Simulation summary

At the DFT-HSE06 level, K2NaYCl6 (space group R-3, No. 148) (-1.5% isotropic strain within the (0001) plane) shows a calculated band gap of 6.8 eV.
At the DFT-HSE06 level, LiSrBiS3 (space group P2_1/m, No. 11) shows a calculated band gap of 2.5 eV.
According to DFT-PBEsol, ReO3-type CaHfF6 (remark: without LO-TO splitting) has a highest phonon wavenumber at q = 0 (without LO–TO splitting) of 631 1/cm.
At the r2SCAN+D3(BJ)-ATM level, TaPt3Zn2 (space group P4/mmm, No. 123) (lattice parameters set to VPt3Zn2 values) shows a DOS near E_F (about ±0.2 eV) of 0.304 states/eV per atom.
At the DFT-r2SCAN level, Tb4Rh7Sb6 (space group Im-3m, No. 229) (remark: metallic, and in good metals electrons carry most of the heat) shows an electronic contribution to the thermal conductivity at 300 K (Wiedemann–Franz law) of 8.4 W/(m K), a B/G ratio of 2.19, a longitudinal speed of sound of 4.53 km/s, a S-wave velocity V_S of 2.41 km/s, a Debye-averaged speed of sound of 2.69 km/s, a θ_Debye of 297 K and a minimum lattice thermal conductivity κ_min of 0.71 W/(m K).
According to r2SCAN+U, K3Cu2InF9 (space group C2/m, No. 12) has a Cu atomic magnetic moment μ(Cu) of 0.42 μ_B.
According to DFT-r2SCAN, CuZnSe2 (space group R3m, No. 160) has a second-order elastic constant C11 of 108 GPa, a second-order elastic constant C12 of 54.1 GPa, a second-order elastic constant C13 of 47.5 GPa, a second-order elastic constant C33 of 112 GPa, a second-order elastic constant C44 of 17.5 GPa and a second-order elastic constant C14 of -8.2 GPa.
At the PET-MAD-S 1.6 (machine-learned potential) level, Ba3Pd2Ag7 (space group R-3m) shows a wavenumber of the lowest-lying optical phonon at the Brillouin zone centre (negative if imaginary) of 33.27 1/cm.
According to DFT-HSE06, interstitial molybdenum (Mo_i) in Y2MoO3(SeO3)3 (space group P-1, No. 2) has a charge-state transition level (+5/+6) referenced to the VBM of 0.60 eV, a charge-state transition level (+5/+6) under the CBM of 3.58 eV, a charge-state transition level (+3/+5) referenced to the VBM of 0.79 eV, a charge-state transition level (+3/+5) under the CBM of 3.39 eV, a charge-state transition level (+2/+3) referenced to the VBM of 2.03 eV and a charge-state transition level (+2/+3) under the CBM of 2.16 eV.
According to r2SCAN with HSE06 band edges, interstitial Te in ZnBe3Te4 (space group P-43m) (in the growth that favours it most) (remark: further charges may be stable) has an E_f(q = +2, E_F = E_VBM) of 2.84 eV, an E_f(q = +1, E_F = E_VBM) of 3.25 eV, an E_f(q = 0, E_F = E_VBM) of 3.57 eV, an E_f(q = -1, E_F = E_VBM) of 6.03 eV and an E_f(q = -2, E_F = E_VBM) of 8.21 eV.
At the DFT-HSE06 level, C15H13FO3S (space group P-1, No. 2) shows a calculated band gap of 4.5 eV.
At the DFT-r2SCAN level, PrTl (space group Pm-3m) shows a partial DOS of Pr 5d states at E_F per eV and Pr atom of 0.95, a partial DOS of Tl 6s states at E_F per eV and Tl atom of 0.029 and a partial DOS of Tl 6p states at E_F per eV and Tl atom of 0.22.
At the r2SCAN+rVV10 level, NaTl2SbCl6 (space group P21/c) shows a hole effective mass at 12° from the c* axis of 3.9 mₑ, an effective mass of holes in the b direction of 4.4 mₑ and a m* of holes at 12° from the a-axis of 11 mₑ.
According to DFT-r2SCAN, Ti2NbMn (space group P4/mmm) has a magnitude of the Nb quadrupole coupling constant of 25.5 MHz, a highest nuclear quadrupole resonance frequency of niobium of 4.24 MHz, a manganese electric field gradient (V_zz) of 2.17 ×10²¹ V/m², a Mn quadrupolar asymmetry parameter η_Q of 0.00, a magnitude of the Mn quadrupole coupling constant of 17.4 MHz and a highest nuclear quadrupole resonance frequency of manganese of 5.21 MHz.
According to r2SCAN+rVV10, AgCuAl2S4 (space group I-4) has a K_0 of 82 GPa.
According to r2SCAN+rVV10 shifted to the HSE06 gap, Zr2Te4O11Br2 (space group P-1) has an index of refraction at 589 nm along a principal axis tilted 27° from b of 2.09, a n (λ = 589 nm, E at 41° to a) of 2.20 and a n (λ = 589 nm, E at 53° to a) of 2.35.
According to r2SCAN+SOC, Ge2O3 (space group R-3, No. 148) has an energy separation of the spin-split valence bands of 0.00 meV, a linear-in-k valence-band spin-splitting parameter of 0.00 eV Å, a conduction-band spin splitting Δ_c of 0.00 meV and a CB spin-splitting coefficient α of 0.00 eV Å.
At the DFT-r2SCAN level, Hf6FeRu5 (space group Immm, No. 71) shows an iron electric field gradient (V_zz) of -1.21 ×10²¹ V/m² and a Fe quadrupolar asymmetry parameter η_Q of 0.18.
According to vdW-DF2, the neutral sulfur vacancy (VS) (site 2 of 5) in Hf3ZrS5Te3 (space group Pm, No. 6) (24-atom host supercell) (remark: doubtful: the moment doesn't fit the electron count, so bands are partly filled on this k-mesh) has a total spin magnetic moment of the cell of 1.6 μ_B and a largest on-site spin moment of 0.452 μ_B.
As measured, CaSe (Fm-3m) has a surface electron affinity of 2.32 eV (temperature dependence of conductivity and thermionic emission). At the r2SCAN+rVV10 level, the (110) surface of rock-salt CaSe (space group Fm-3m) (ending in half a plane of CaSe over CaSe, from the bulk band edges) shows a conduction band minimum below the vacuum level of 2.5 eV.
At the HSE06+SOC level, holes in Si2Te (space group Cmcm) shows a Seebeck coefficient (1e+18 cm⁻³ doping, 600 K) of -12 μV K⁻¹, a Seebeck coefficient (1e+19 cm⁻³ doping, 600 K) of 27 μV K⁻¹, a Seebeck coefficient (1e+20 cm⁻³ doping, 600 K) of 120 μV K⁻¹ and a Seebeck coefficient (1e+21 cm⁻³ doping, 600 K) of 44 μV K⁻¹.
At the DFT-HSE06 level, Ba2UVO6 (space group R-3m, No. 166) shows a calculated lowest direct bandgap of 2.81 eV.
At the r2SCAN+rVV10 level, non-crystalline As38Ge22Te40 (remark: a learned potential made the glass; this method failed its lab check; its conductivities tend to be low) shows an Allen–Feldman thermal conductivity κ_AF at 300 K of 0.140 W/(m K) and a thermal diffusivity (300 K) of 0.107 mm²/s.
Measurements on ScAl3 (Pm-3m) find a bulk modulus of 99 GPa (L1_2, 298 K). At the DFT-r2SCAN level, L12 ScAl3 shows a frequency-pressure slope of the highest phonon mode of 5.7 cm-1/GPa, a mode Grüneisen parameter γ(ω_max) of 1.55, a lowest mode gamma of vibrations at 50 cm-1 or higher of 1.5 and a B_0 of 94 GPa.
According to HSE06+SOC, electrons in La2GaN3 (space group C2/c) has a peak τ-scaled power factor σS²/τ at 300 K of 7.8 ×10¹⁰ W/(m K² s), a peak τ-scaled power factor σS²/τ at 600 K of 23 ×10¹⁰ W/(m K² s) and a peak τ-scaled power factor σS²/τ at 900 K of 39 ×10¹⁰ W/(m K² s).
According to DFT-r2SCAN, Ba2SrAu (space group Pnna, No. 52) has a distance to the convex hull of 5 meV atom⁻¹, an atomization energy per atom of 2.76 eV atom⁻¹, a ρ of 4.50 g/cm^3 and an E_form (SOC) of -0.438 eV atom⁻¹.
At the DFT-r2SCAN level, ZrAuIn (space group F-43m, No. 216) shows a ρ of 9.90 g/cm^3, a formation energy with respect to competing phases of -74 meV atom⁻¹ and an atomization energy per atom of 4.44 eV atom⁻¹.
At the optB88-vdW level, Ge3S5Te (space group P3m1) shows a DOS near E_F (about ±0.2 eV) of 0.252 states/eV per atom.
At the DFT-r2SCAN level, ordered Mg7Hf0.5Zr0.5 (space group Pm, No. 6) shows an average volume per atom of 22 A^3/atom.
At the DFT-r2SCAN level, YZr9O20 (space group P1, No. 1) shows a shear modulus of 61.6 GPa, a Young modulus of 165 GPa, a transverse contraction ratio of 0.34, a ρ of 5.90 g/cm^3, a bulk modulus of elasticity of 152 GPa and an A_U of 4.3.
According to DFT-r2SCAN, HfTa2 (space group P63/mmc) has a 450 nm reflectance of 59 %, a 550 nm reflectance of 56 %, a 633 nm reflectance of 56 % and a 650 nm reflectance of 56 %.
At the r2SCAN+rVV10 level, Hg3TeS2F6 (space group P-3m1, No. 164) shows a calculated smallest direct gap including spin–orbit coupling (SOC) of 1.77 eV.